Simulation summary

La-Ni-In compound LaNi<sub>2</sub>In [P6<sub>3</sub>/mmc]
functional: BEEF-vdW
density of states N(E) averaged over approximately E<sub>F</sub> ± 0.4 eV: 0.742 states/eV per atom

Er3AlC [Pm-3m]
functional: hybrid DFT (HSE06)
intrinsic carrier density at 300 K: 1.2e+20 per cm³
intrinsic carrier density at 600 K: 1.6e+20 per cm³
intrinsic carrier density at 900 K: 2.3e+20 per cm³

scandium copper tin sulfide ScCuSnS<sub>3</sub> [Cmc2<sub>1</sub>]
functional: hybrid DFT (HSE06)
calculated band gap: 2.00 eV

La-Pd-In compound La<sub>2</sub>Pd<sub>9</sub>In [Cmmm]
functional: DFT (r2SCAN)
intensity reflection coefficient at 450 nm: 56 %
intensity reflection coefficient at 550 nm: 59 %
intensity reflection coefficient at 633 nm: 62 %
intensity reflection coefficient at 650 nm: 62 %

MgCl<sub>2</sub>(0001)/SnS<sub>2</sub>(0001) junction
functional: r2SCAN+rVV10
work of separation W<sub>sep</sub>: 0.222 J/m2
shortest interfacial contact distance: 3.75 Å
interface dipole: -0.0659 eV

amorphous 48.1Al<sub>2</sub>O<sub>3</sub>–28.1TiO<sub>2</sub>–23.7SrO (mol%)
functional: r2SCAN+rVV10
remark: a learned potential made the glass
average Born effective charge of Al: 2.79 e
average Born effective charge of O: -1.98 e
average Born effective charge of Sr: 2.53 e
average Born effective charge of Ti: 4.10 e

tantalum molybdenum carbide Ta<sub>4</sub>MoC<sub>4</sub> [I4/m]
functional: DFT (r2SCAN)
shear modulus G: 195.5 GPa
Young's modulus: 479 GPa

sodium neptunium nitride Na<sub>2</sub>NpN<sub>3</sub> [C2/m]
functional: r2SCAN shifted to the HSE06 gap + SOC
calculated optical absorption onset relative to E<sub>g</sub>: 0.07 eV
photon energy hν at the 10 per micron onset of direct absorption: 1.92 eV
optical absorption coefficient for vertical transitions at a wavelength of 589 nm: 14 per μm
theoretical maximum power conversion efficiency of a 0.5 μm thick solar cell from direct absorption: 25.3 %

K3Cu(CN)4 [R3c]
functional: DFT (r2SCAN)
second-order elastic constant C<sub>11</sub>: 26.0 GPa
second-order elastic constant C<sub>12</sub>: 10.8 GPa
second-order elastic constant C<sub>13</sub>: 15.4 GPa
second-order elastic constant C<sub>33</sub>: 36.4 GPa
second-order elastic constant C<sub>44</sub>: 6.3 GPa
second-order elastic constant C<sub>14</sub>: 1.4 GPa

HfTiO<sub>4</sub> (hafnium titanate) [Cmmm]
functional: DFT (r2SCAN)
bulk modulus K: 232 GPa
experiment: HfTiO4 (columbite-type (alpha-PbO2), disordered cations, Pbcn): bulk modulus 147 GPa (ceramic, 300 K, high-pressure x-ray diffraction)

strontium lanthanum indium arsenide SrLaIn<sub>2</sub>As<sub>3</sub> [P6<sub>3</sub>mc]
functional: r2SCAN+rVV10
E<sub>f</sub>: -1.06 eV/atom

Ta-Mo-Rh compound Ta<sub>2</sub>MoRh [P4/mmm]
functional: DFT (PBEsol)
calculated band gap: 0.00 eV

BiAlS3 [P21/c]
functional: r2SCAN shifted to the HSE06 gap + SOC
static refractive index n(0): 2.79
optical dielectric constant: 7.76
index of refraction at 589 nm: 3.17
static electronic birefringence: 0.280
birefringence at a wavelength of 589 nm: 0.475
photon energy hν at the 1 per micron onset of direct absorption: 2.50 eV

Ruddlesden-Popper Sr<sub>2</sub>CoO<sub>4</sub>
functional: r2SCAN+U
Co 3d electron count per atom (filled states): 6.7
centre of gravity of the occupied Co 3d states with respect to the Fermi energy: -5.48 eV
O 2p electron count per atom (filled states): 5.1
centre of gravity of the occupied O 2p states with respect to the Fermi energy: -2.58 eV

Cmcm ScSi(010) on P63/mmc Mg(0001)
functional: r2SCAN+rVV10
work of separation W<sub>sep</sub>: 1.35 J/m2
shortest interfacial contact distance: 2.77 Å
work function of ScSi minus that of Mg: -1.20 eV

Ca2GeS3 [P-3m1]
functional: MS1
harmonic average of the effective mass of holes over crystal directions: 0.770 m₀

yellow-phase RbSnI3 [Pnma]
functional: r2SCAN+rVV10
bulk/shear modulus ratio: 2.15
compressional wave velocity: 2.42 km s⁻¹
transverse sound velocity: 1.29 km s⁻¹
mean sound speed: 1.45 km s⁻¹
Debye temperature (Θ<sub>D</sub>): 125 K
theoretical minimum κ<sub>L</sub>: 0.23 W m⁻¹ K⁻¹

La2NiSiN [P21/m]
functional: DFT (r2SCAN)
nearest-neighbour bond length d(Ni–N): 1.89 Å
nearest-neighbour bond length d(Ni–Si): 2.32 Å
nearest-neighbour bond length d(La–N): 2.41 Å

4H-zinc monosulfide, antimony substitutional on sulfur (Sb<sub>S</sub>) (site 2 of 2), 1/16 substitution
functional: r2SCAN+rVV10
remark: doubtful: it includes the strain energy of another functional's geometry
substitution energy E<sub>sub</sub>: 3.51 eV

C<sub>15</sub>H<sub>13</sub>FO<sub>2</sub> [P-1]
functional: r2SCAN+rVV10
conduction-band density-of-states effective mass: 10 m₀
effective density of states in the conduction band at 300 K: 8.3e+20 per cm³
energy of the next conduction band above the lowest one: 0.10 eV
hole effective mass: 5.4 m₀
hole DOS effective mass: 7.4 m₀
effective density of states in the valence band at 300 K: 5.1e+20 per cm³

Ca-Rh-Al compound Ca<sub>2</sub>Rh<sub>2</sub>Al<sub>3</sub> [C2/m]
functional: DFT (r2SCAN)
small-sphere absorption in water over the 400–700 nm range: 23 μm²/μm³
small-sphere absorption in water over the 700–1350 nm range: 6.6 μm²/μm³

InSb (indium monoantimonide) [P4<sub>2</sub>/mnm], (101) face, 12.0 Å thick film
functional: DFT (LDA)
calculated direct band gap: 0.691 eV
experiment: bulk InSb (cubic, F-43m): band gap 0.18 eV (300 K)

Ca-Y-Mg compound CaY<sub>3</sub>Mg<sub>4</sub> [P4/mmm]
functional: DFT (r2SCAN)
average QTAIM atomic volume of Ca: 16.8 Å³
average QTAIM atomic volume of Y: 25.2 Å³
average QTAIM atomic volume of Mg: 34.0 Å³

NaRuF5 [C2/c]
functional: r2SCAN shifted to the HSE06 gap
real part of the refractive index for E ∥ b at 589 nm: 1.60
n (λ = 589 nm, E nearly ⊥ bc): 1.65
refractive index n for 589 nm light polarised at 4° to the c axis: 1.74

DyBi<sub>2</sub>O<sub>4</sub>I [P4/mmm]
functional: DFT (r2SCAN)
dimensionless Fröhlich coupling strength for electrons: 1.22
E<sub>b</sub> (electron polaron): 51 meV
electron-polaron mass m<sub>pol</sub>: 0.29 m₀
averaged LO-phonon energy E<sub>LO</sub>: 41 meV

LaTaON<sub>2</sub> (lanthanum tantalum oxynitride) [Pna2<sub>1</sub>]
functional: hybrid DFT (HSE06)
calculated lowest direct bandgap: 2.09 eV
experiment: LaTaON2 (alloy, Imma): band gap 2.0 eV (optical measurement)

Ba₂RuF₈ [#12]
functional: DFT (r2SCAN)
remark: has imaginary modes
most negative phonon frequency: -13 cm-1
upper limit of the phonon spectrum: 680 cm-1
highest Γ-point LO phonon wavenumber: 680 cm-1

GaAl<sub>4</sub>PAs<sub>4</sub> [Cm], silicon substitutional on arsenic (Si<sub>As</sub>) (next to 3 Al and 1 Ga), 1/20 substitution
functional: hybrid DFT (HSE06)
calculated widest gap in the density of states around E<sub>F</sub>: 1.798 eV
calculated electronic gap between occupied and empty levels: 0.000 eV

Te<sub>2</sub>Br (ditellurium bromide) [Pnma]
functional: r2SCAN+rVV10
Bader partial charge averaged over Te sites: 0.25 e
Bader partial charge averaged over Br sites: -0.51 e

PtB (platinum monoboride) [I4/mmm], shear strain of +5.4% between the [110] and [001] directions
functional: r2SCAN-L
density of states N(E) averaged over approximately E<sub>F</sub> ± 0.2 eV: 0.104 states/eV per atom

Ni2AlO2(BO3) [Pbam]
functional: r2SCAN+U
O 2p electron count per atom (filled states): 5.1
centroid of the occupied O 2p PDOS (E<sub>VBM</sub> = 0): -3.82 eV

double perovskite strontium magnesium tungstate [I4/m], lithium substitutional on strontium (Li<sub>Sr</sub>)
functional: r2SCAN with HSE06 band edges
E(0/-1) - E<sub>VBM</sub>: 0.88 eV
E<sub>CBM</sub> - E(0/-1): 3.58 eV